{"compound": "LaIrPdSb2", "space_group": "P4/nmm", "method": "vdW-DF3-opt1", "calculated band gap [eV]": 0.00}
{"compound": "C12H8Br2CuN4", "space_group": "P-1", "method": "r2SCAN+D3(BJ)", "magnetic moment [μB per atom]": 0.04}
{"compound": "wolframite-type InTaO4", "experiment": "volume 11.98 Å³/atom (diffraction)", "method": "revPBE", "volume [Å³ per atom]": 12.7}
{"compound": "Ag2MgGeTe4", "space_group": "I-42m", "system": "holes", "method": "HSE06 with spin–orbit coupling", "Seebeck coefficient at 900 K (doping 1e+18 per cm³) [μV/K]": 176, "Seebeck coefficient at 900 K (doping 1e+19 per cm³) [μV/K]": 407, "Seebeck coefficient at 900 K (doping 1e+20 per cm³) [μV/K]": 237, "Seebeck coefficient at 900 K (doping 1e+21 per cm³) [μV/K]": 106}
{"compound": "BaWF8 (barium tungsten fluoride)", "space_group": "P2_1/c", "method": "r2SCAN", "formation energy [eV per atom]": -3.30}
{"compound": "Yb2HfH8 (ytterbium hafnium hydride)", "space_group": "Imm2", "method": "r2SCAN", "distance to the next valence band [eV]": 0.01}
{"compound": "intermetallic Pd3Pt2Au2", "space_group": "P-1", "method": "r2SCAN", "site moments (Pt) [μB]": 0.24, "site moments (Au) [μB]": 0.03}
{"compound": "Rb3Ag3As2", "space_group": "R-3m", "method": "PBEsol", "remark": "doubtful", "hole mass (harmonic mean over directions) [m_e]": 0.738}